Calculated properties

At the r2SCAN+U level, CoF5Sb [C2/c] shows a first-order pressure coefficient of the electronic gap of -21.5 meV/GPa, a calculated slope of Eg versus the natural logarithm of volume of 0.68 eV, a calculated logarithmic volume derivative of the minimum direct bandgap of 0.32 eV, a logarithmic derivative of the magnetic moment with respect to volume of -0.01 and an inverse volume compressibility of 31.6 GPa. At the r2SCAN level, Ba2CaF8 [Cm] shows a first-order pressure coefficient of the electronic gap of -41.0 meV/GPa, a calculated slope of Eg versus the natural logarithm of volume of 2.22 eV, a calculated logarithmic volume derivative of the minimum direct bandgap of 2.12 eV, a logarithmic derivative of the magnetic moment with respect to volume of 0.00 and an inverse volume compressibility of 54.2 GPa. According to r2SCAN+rVV10, molybdenum ditelluride [P-6m2] has a first-order pressure coefficient of the electronic gap of -104 meV/GPa, a calculated slope of Eg versus the natural logarithm of volume of 3.04 eV, a calculated logarithmic volume derivative of the minimum direct bandgap of -0.68 eV and an inverse volume compressibility of 29.1 GPa. Measurements on MoTe2 (P63/mmc) find a bulk modulus of 39.4 GPa (by x-ray diffraction under pressure, on a powder). At the r2SCAN level, Cs2IO6Rb3 [C2/m] shows a first-order pressure coefficient of the electronic gap of 135 meV/GPa, a calculated slope of Eg versus the natural logarithm of volume of -5.20 eV, a calculated logarithmic volume derivative of the minimum direct bandgap of -4.94 eV and an inverse volume compressibility of 38.5 GPa.